First-principles data

Sc5ZrIn4 (P4/mmm)
functional: r²SCAN
volume-normalized absorption cross section of a small nanosphere in water (400–700 nm): 15 μm²/μm³
volume-normalized absorption cross section of a small nanosphere in water (700–1350 nm): 7.0 μm²/μm³

VO(SO4)·6H2O (P-1, #2)
functional: r²SCAN+U+rVV10
electron DOS mass m_de: 11 m_0
effective DOS N_c (T = 300 K): 9e+20 per cm³
ΔE to next CB (same spin): 0.03 eV
energy distance to the bottom of the conduction band of opposite spin: 0.75 eV
hole effective mass: 20 m_0
m*_DOS,h: 9.3 m_0

KGe2Cl6 (C2/m, #12)
functional: r²SCAN+rVV10
d_NN(Ge–Cl): 2.25 Å
d_NN(K–Cl): 3.10 Å

hexagonal YPdAl (P-62m, #189)
functional: r²SCAN
V_zz(Y): -2.50 ×10²¹ V/m²
η_Q(Y): 0.73
V_zz(Al): -1.01 ×10²¹ V/m²
η_Q(Al): 0.29
size of the Al NMR quadrupolar coupling C_Q: 3.57 MHz
highest zero-field quadrupole resonance frequency of the Al nuclei: 1.05 MHz

monoclinic hafnium oxide, defect pair of Hf-site Ba and a H interstitial
functional: r²SCAN
remark: the host may rearrange around Ba_Hf–H_i(+1)
(+/-) thermodynamic transition level above the valence band edge: 0.63 eV

zinc pyroarsenate (C2/m, #12)
functional: HSE06 with spin-orbit coupling where it matters, averaged at 300 K, over all directions
direction-averaged hole mass from HSE06: 1.59 m_0

Y3As2Bi (P-3m1, #164), P3m1 chemical order, 17% hetero-pairs
functional: r²SCAN
calculated density: 6.462 g/cm^3
mean nearest-neighbour distance: 2.965 Å
unit cell dimension a: 4.209 Å
unit-cell parameter c: 20.95 Å

CsU2O6 (Imma, #74)
functional: r²SCAN+U
shear modulus: 44.2 GPa
modulus of elasticity: 111 GPa
Poisson ratio: 0.26
calculated density: 6.64 g/cm^3
bulk modulus B: 75.5 GPa
universal anisotropy index A^U: 0.14
measured: CsU2O6 (α, rhombohedral): density 7.107 g/cm³ (single crystal, calculated from X-ray cell, X-ray diffraction)

Au2PdIn (I4/mmm)
functional: DFT-LDA
electronic density of states near the Fermi level (within about 0.2 eV): 0.356 states/eV per atom
mean carrier speed at the Fermi energy: 9.725 10⁵ m/s

Nb9Mn2Ge8 (Pnma, #62)
functional: r²SCAN
V/N: 16.4 A^3/atom
measured: volume 16.22 Å³/atom (diffraction)

Sb(SeO3)F (P21/m, #11)
functional: r²SCAN+rVV10
electron DOS mass m_de: 2.2 m_0
effective DOS N_c (T = 300 K): 8.1e+19 per cm³
energy distance from the lowest conduction band to the next: 0.09 eV
hole effective mass: 1.2 m_0
m*_DOS,h: 3.2 m_0
effective DOS N_v (T = 300 K): 1.5e+20 per cm³

MgPdAgIn (F-43m, #216)
functional: r²SCAN
enthalpy of formation: -0.43 eV atom⁻¹

CuNCO (Cmcm)
functional: rVV10
reciprocal of the direction-averaged inverse hole effective mass: 1.124 m_0
G_VRH: 12.75 GPa
Young's modulus (Voigt–Reuss–Hill average): 32.72 GPa
Hill-averaged Poisson ratio: 0.283

KIrS2, (11-20) film, about 11 Å thick (on the ordered crystal's own axes), with Rb for the outermost K
functional: GGA-PBEsol
calculated electronic band gap: 0.40 eV

Ag2PdF6 (P42/mnm), electrons
functional: HSE06 + SOC
peak thermoelectric power factor per relaxation time at 300 K: 14 ×10¹⁰ W/(m K² s)
peak thermoelectric power factor per relaxation time at 600 K: 25 ×10¹⁰ W/(m K² s)
peak thermoelectric power factor per relaxation time at 900 K: 32 ×10¹⁰ W/(m K² s)

Ba4MgAg2 (P63/mmc, #194), Ag-site Au, 1 in every 12 substituted
functional: BEEF-vdW
electronic density of states near the Fermi level (within about 0.4 eV): 0.981 states/eV per atom

Al2Ge (P63/mmc, #194)
functional: HSE06+D3(BJ)
lowest zone-center optical phonon frequency (negative if imaginary): 42.70 cm⁻¹

Cs3LaPu2Te6 (C2/m, #12)
functional: r²SCAN+rVV10
per-atom electron population of the occupied Pu(5f) states: 5.3
plutonium 5f band centre (filled states only, valence band top at zero): -0.58 eV
per-atom electron population of the occupied Te(5s) states: 1.7
tellurium 5s band centre (filled states only, valence band top at zero): -10.14 eV
per-atom electron population of the occupied Te(5p) states: 4.7
tellurium 5p band centre (filled states only, valence band top at zero): -1.61 eV

normal spinel magnesium indium sulfide
functional: r²SCAN
m_e*: 0.40 m_0

Ba2SrTe2 (P4/mbm, #127)
functional: r²SCAN+rVV10
interband imaginary permittivity ε″ at 3 eV: 2.5
interband imaginary permittivity ε″ at 5 eV: 8.6

CaFeAgP (P4/nmm, #129)
functional: r²SCAN
remark: With all its spins parallel, the crystal lies 80 meV per spin above this order in r2SCAN, which is far less than in the model. So its spins don't follow the model, and none of these values can be relied on
critical temperature for antiferromagnetic order: 419 K
T_MFA: 694 K
Curie-Weiss temperature θ_CW: -773 K
magnon band width: 359 meV
maximum spin wave speed c_max: 100 km s⁻¹

indium gallium zinc oxide (R3m, #160), holes
functional: HSE06 + SOC
peak thermoelectric power factor per relaxation time at 300 K: 12 ×10¹⁰ W/(m K² s)
peak thermoelectric power factor per relaxation time at 600 K: 27 ×10¹⁰ W/(m K² s)
peak thermoelectric power factor per relaxation time at 900 K: 39 ×10¹⁰ W/(m K² s)

ScHfPd2Al4 (Amm2, #38)
functional: r²SCAN
ω_p: 3.55 eV
root mean square (RMS) electron velocity on the Fermi surface: 6.51 ×10⁵ m/s
bulk resistivity × electron mean free path: 27.0 ×10⁻¹⁶ Ω m²
lowest Drude plasma frequency: 1.67 eV
largest intraband plasma frequency: 4.26 eV
ρ × λ (best axis): 18.6 ×10⁻¹⁶ Ω m²

beta1-NiZn
functional: r²SCAN
shear modulus: 71 GPa
modulus of elasticity: 186 GPa

KMgBO3 (P213)
functional: HSE
calculated electronic band gap: 6.18 eV

Ru2VGa (P4/mmm)
functional: r²SCAN
B_0: 252 GPa

Ca3Si2N2 (P21/m, #11)
functional: r²SCAN
perceptual lightness L*: 61
a*: -2
color parameter b*: -1
C* (CIELAB color): 2

Mg2PtCu (Fm-3m)
functional: rSCAN
electronic density of states near the Fermi level (within about 0.2 eV): 0.296 states/eV per atom
mean carrier speed at the Fermi energy: 10.78 10⁵ m/s

NaMnCm3Ti3O12 (P1, #1)
functional: r²SCAN+U
remark: One compound that might be among its lowest competing phases, Na5Mn6Cm11Ti10O48 (structure by analogy, space group P1, with 80 atoms in its primitive cell), went uncalculated, so the energy above the hull may be too low
energy above hull (E_hull): 11 meV atom⁻¹

Sc2NiPt2Cu (Ibam)
functional: r²SCAN
maximum ρλ over the transport axes: 22.6 ×10⁻¹⁶ Ω m²

SnGe9 (Imm2, #44)
functional: r²SCAN-L
remark: doubtful: it includes the strain energy of another functional's geometry
enthalpy of formation: 0.02 eV atom⁻¹

Zr2NbGa (P4/mmm)
functional: r²SCAN
V_zz(Zr): 3.67 ×10²¹ V/m²
η_Q(Zr): 0.00
size of the Zr NMR quadrupolar coupling C_Q: 15.6 MHz
highest zero-field quadrupole resonance frequency of the Zr nuclei: 4.69 MHz
V_zz(Nb): 5.86 ×10²¹ V/m²
η_Q(Nb): 0.00